First-principles data

Formula & Symmetry & System & Method & Result & experiment \\
\hline
RbCu$_2$O$_2$F & #109 & - & r²SCAN & density 4.90 g/cm³; energy above competing phases 174 meV/atom; cohesive energy 3.81 eV/atom & - \\
CsNa$_3$TiO$_4$ & #63 & - & r²SCAN & density 3.57 g/cm³; energy above competing phases 96 meV/atom; cohesive energy 4.42 eV/atom & - \\
ThSbN & #139 & - & r²SCAN & net moment 0.00 μB per atom & - \\
perovskite barium uranate(IV) & #62 & - & r²SCAN+rVV10 & calculated band gap 0.44 eV & - \\
cubic perovskite caesium calcium chloride & - & - & PBEsol & calculated smallest direct gap 5.577 eV & - \\
CsMnFeTe$_3$ & #12 & - & r²SCAN+rVV10 & energy above competing phases 26 meV/atom & - \\
NiSe$_6$Br$_2$ & #2 & - & r²SCAN+rVV10 & density 4.92 g/cm³; energy above competing phases 80 meV/atom; cohesive energy 2.83 eV/atom & - \\
NaLi2TaS4 & I-42m & - & r²SCAN & volume 23.4 Å³ per atom & - \\
TiSiC$_2$ & #186 & -1% biaxial strain in the (0001) plane & PBEsol & volume 11.4 Å³ per atom & - \\
K$_4$HBr$_3$ & #221 & - & PET-OMAD-S (machine-learned potential) & elastic Debye temperature 194.8 K & - \\
Pt2Si & P-62m & - & r²SCAN & net moment 0.00 μB per atom & - \\
calcium hydride bromide (CaHBr) & #129 & 2D form, 1 layer & PET-OMAD-S+D3(BJ) (machine-learned potential) & cleavage energy 0.52 J/m² & - \\
CsGeF$_5$ & #190 & - & PBE & density 3.30 g/cm³; energy above competing phases 2 meV/atom; cohesive energy 4.10 eV/atom & - \\
CoPt & P4/nmm & 2 + 2 superlattice & EAM (force field) & volume 12.9 Å³ per atom & CoPt (P4/mmm): volume = 13.34 Å³/atom (diffraction) \\
BiSbTe$_3$ & #160 & 2D form, 1 layer & PBE+D3 & cleavage energy 0.36 J/m² & - \\
RbAgF5 & P21 & - & r²SCAN & density 4.23 g/cm³; energy above competing phases 23 meV/atom; cohesive energy 2.80 eV/atom & - \\
TaBeB$_2$ & #62 & temperature: 1600 & PET-MAD & mean linear thermal expansion from 300 K to 1600 K in dynamics under a universal potential 10.3 10⁻⁶/K; largest less least expansion among the cell's axes, from 300 K to 1600 K, in dynamics under a universal potential 4.1 10⁻⁶/K & - \\
YNiSb & F-43m & at 1 GPa & PBEsol & lowest optical phonon at the zone centre (negative if imaginary) 176.4 cm⁻¹; mean lattice thermal conductivity at 300 K 10.14 W/(m K); mean lattice thermal conductivity at 300 K with a single isotope of each element 10.43 W/(m K) & YNiSb (F-43m) at ambient pressure: thermal conductivity = 2.3 W/(m K) (300 K, lattice part) \\
Na2CrSe2 & C2/m & - & r²SCAN & density 3.46 g/cm³; cohesive energy 3.15 eV/atom & - \\
TiMoC & #119 & - & r²SCAN & calculated band gap 0.00 eV & - \\
Tl$_2$Ca$_4$O$_5$ & #164 & - & r²SCAN+rVV10 & volume 16.0 Å³ per atom & - \\
Co$_3$OF$_4$ & #44 & - & r²SCAN+U & calculated least direct gap 3.14 eV & - \\
TeO3 & R-3c & start: r²SCAN & GW (G₀W₀@r²SCAN) & calculated band gap 3.36 eV & band gap = 3.25 eV (VF3-type rhombohedral (phase I, beta-TeO3), powder) \\
CuAu-ordered copper indium disulfide & #115 & - & r²SCAN+rVV10 & density 4.81 g/cm³; energy above competing phases -32 meV/atom; cohesive energy 3.87 eV/atom & CuInS2 (chalcopyrite, I-42d): density = 4.75 g/cm³ \\